{"formula": "C40 titanium disilicide", "xc": "r2SCAN", "cell volume per atom [Å3/atom]": 14.0, "expt.": "TiSi2 (Fddd): volume = 14.14 Å³/atom (diffraction)"}
{"formula": "gallium(III) sulfide (Ga₂S₃)", "sg": "R3m", "xc": "r2SCAN", "cell volume per atom [Å3/atom]": 20.8, "expt.": "Ga2S3 (Cc): volume = 21.34 Å³/atom (294 K, diffraction)"}